Simulation summary

Within TM, WMoAl₂ (#6) (on the lattice of WMoNi2) is found to have an average DOS within approximately ±0.2 eV of the Fermi level of 0.444 states/eV per atom.
Within r²SCAN+U+rVV10, YbCo(OH)₂Cl₂ (#6) is found to have an electronic density of states N(EF) with SO coupling of 0.83 per eV per atom.
YVO3 (P63cm) was studied in r²SCAN+U, where its high-frequency edge of the phonon DOS equals 758 cm^-1, its mean vibrational frequency equals 340 cm^-1, its TD derived from the average phonon frequency equals 653 K, its widest gap in the phonon density of states equals 0 cm^-1, its energy of zero-point lattice vibrations equals 63.3 meV/atom and its gravimetric heat capacity at constant volume (298 K) equals 0.523 J g⁻¹ K⁻¹.
Within DFT (r2SCAN), EuRh₂P₂ (#139) is found to have a minimum P–P interatomic distance of 2.29 Å, a minimum Rh–P interatomic distance of 2.41 Å and a minimum Eu–P interatomic distance of 3.06 Å.
orthorhombic SiAs2 (Pbam) was studied in HSE06 + SOC, where its intrinsic carrier concentration at 900 K equals 8.9e+15 cm⁻³.
As measured, CeNiC2 (Amm2) has an ordered moment of 0.25 μB (orthorhombic CeNiC2 type, for Ce, neutron diffraction). CeNiC2 (Amm2) was studied in DFT-LDA, where its spin moment of cerium equals 0.00 Bohr magnetons.
Within r²SCAN + SOC, SrCaMgSbP (#36) (remark: The undoped crystal's own electrons and holes change the coefficient by 10 μV/K or more up to 10¹⁸ per cm³ at 900 K, and the second set's often at heavier doping and lower temperature too. Those values hang on the gap, and on giving electrons and holes the same relaxation time. r2SCAN usually makes a gap too narrow. HSE06 gives these bands a gap of 1.39 eV) is found to have an intrinsic S at T = 600 K (DOS scattering model) of -718 μV/K and an intrinsic S at T = 900 K (DOS scattering model) of -498 μV/K.
Ti3Se4 (Cmm2) was studied in DFT (r2SCAN), where its magnetic moment per atom equals 0.0 Bohr magnetons per atom.
Within DFT (r2SCAN), Mn₂Ga₃ (#164) is found to have a theoretical bandgap of 0.0 eV.
Within r²SCAN+rVV10, LiTl₂CuSe₂ (#72) is found to have an effective mass of holes in the c direction of 0.28 m_e, an a-axis hole effective mass of 1.3 m_e and a mh* (∥ b) of 1.8 m_e.
YNi₂SbO₆ (#146) (at 600 K) was studied in r²SCAN+U, where its median mean free path of heat-carrying phonons equals 31 nm, its median velocity of the phonons responsible for heat conduction equals 3.3 km s⁻¹ and its median lifetime of heat-carrying phonons equals 7.4 ps.
Within hybrid DFT (HSE06), Rb₂TlCo₂F₇ (#44) is found to have a largest magnitude of the magnetisation integrated over one Co-centred atomic sphere of 2.64 Bohr magnetons.
Within r²SCAN with HSE06 band edges, W5Si3 on AlN(10-10) (remark: this method failed its lab check) is found to have a Schottky barrier Φn of 2.52 eV and a Schottky barrier Φp of 3.08 eV.
Within r²SCAN+rVV10, YSnTe (P4/nmm) is found to have an avg. Bader vol. (Y) of 16.5 Å^3, an avg. Bader vol. (Sn) of 30.1 Å^3 and an avg. Bader vol. (Te) of 37.1 Å^3.
The (01-15) surface of ScGaO3 (R-3) was studied in DFT (r2SCAN), where its specific surface energy equals 1.4 J/m².
CsAgCo₂Cl₆ (#15) was studied in r²SCAN+U+rVV10, where its average spin moment per Co atom including induced moments equals 3 Bohr magnetons.
dolomite-type MgSn(BO₃)₂ was studied in r²SCAN shifted to the HSE06 gap, where its refractive index for 589 nm light polarised normal to the c axis equals 1.79 and its refractive index at 589 nm for light polarized along c equals 1.70.
Within DFT (r2SCAN), Sc₂WMoC₃ (#8) is found to have a Sc 3d orbital occupancy per atom of 1.8, a scandium 3d band centre (filled states only, Fermi level at zero) of -2.75 eV, a W 5d orbital occupancy per atom of 4.7, a tungsten 5d band centre (filled states only, Fermi level at zero) of -3.60 eV, a Mo 4d orbital occupancy per atom of 5.0 and a molybdenum 4d band centre (filled states only, Fermi level at zero) of -3.32 eV.
Within DFT (r2SCAN), La₃BeScS₇ (#173) (at 600 K) is found to have a phonon frequency at which cumulative κ_lat reaches 50% of the total of 38 cm^-1 and a phonon frequency at which cumulative κ_lat reaches 90% of the total of 202 cm^-1.
A neutral missing tin atom in La₃CoAl₃Sn₂ (#157) (27-atom cell) was studied in DFT (r2SCAN), where its average DOS within approximately ±0.4 eV of the Fermi level equals 0.550 states/eV per atom.
Li₂HfF₆ (lithium hexafluorohafnate) (#162) was studied in DFT (r2SCAN), where its slope of Eg(T) at T = 300 K equals -2.17 meV/K, its band gap ZPR equals -1407 meV, its ΔEg at 300 K relative to the static-lattice gap equals -1737 meV, its Eg(300 K) − Eg(0 K) equals -330 meV and its ⟨ε∞⟩ equals 2.20.
Zr₆CO₂N₃ (#12) was studied in DFT (r2SCAN), where its volume equals 12 A^3/atom.
KPu2O7 (Pm) was studied in r²SCAN+U, where its magnetic moment per atom equals 0.0 Bohr magnetons per atom.
The neutral carbon interstitial in Nb₅MoSn₂ (#115) (32-atom cell, from the pure elements) was studied in DFT (r2SCAN), where its formation energy E_f equals 1.1 eV.
Within DFT (r2SCAN), Ni₅Cu₄(001) surface (#139) (5.2 Å film) is found to have a specific surface energy of 2.2 J/m².
Within r²SCAN+rVV10, Pt₂Te₃ (#166) is found to have a (s11 + s12) at T = 0 K of 5.56 1/TPa, a s13(0 K) of -3.63 1/TPa and a s33(0 K) of 23.5 1/TPa.
RbPu₂Br₆ (#162) was studied in r²SCAN+rVV10 shifted to the HSE06 gap, where its theoretical absorption onset relative to the band gap equals 0.00 eV, its direct absorption edge (α = 10 μm⁻¹) equals 0.65 eV and its absorption coefficient at 589 nm from direct transitions equals 0.33 per μm.
Y3NiPd2In3 (P-62m) was studied in DFT (r2SCAN), where its reflectivity at 450 nm equals 48 %, its reflectivity at 550 nm equals 54 %, its reflectivity at 633 nm equals 48 % and its reflectivity at 650 nm equals 47 %.
A missing oxygen atom in CaIrO3-type magnesium metagermanate (site 8f at 0 0.37 0.56) was studied in r²SCAN with HSE06 band edges (remark: further charges may be stable), where its full width at half maximum of the emission band at 300 K for hole capture at charge 0 equals 0.74 eV.
Mg₂Cu₃Zn (#166) was studied in DFT (r2SCAN), where its volume-specific absorption cross-section σ_abs/V of a small sphere in H₂O (400–700 nm) equals 22 μm²/μm³ and its volume-specific absorption cross-section σ_abs/V of a small sphere in H₂O (700–1350 nm) equals 2.7 μm²/μm³.
U₂Ta (#139) was studied in r²SCAN+SOC, where its average DOS within approximately ±0.2 eV of the Fermi level equals 2.187 states/eV per atom and its mean Fermi speed equals 2.064 10⁵ m/s.
Within r²SCAN+rVV10, LaBi3S6 (P21/m) is found to have an elastic stiffness C11 of 88.2 GPa, an elastic stiffness C12 of 36.1 GPa, an elastic stiffness C13 of 30.6 GPa, an elastic stiffness C22 of 101 GPa, an elastic stiffness C23 of 27.3 GPa and an elastic stiffness C33 of 61.5 GPa.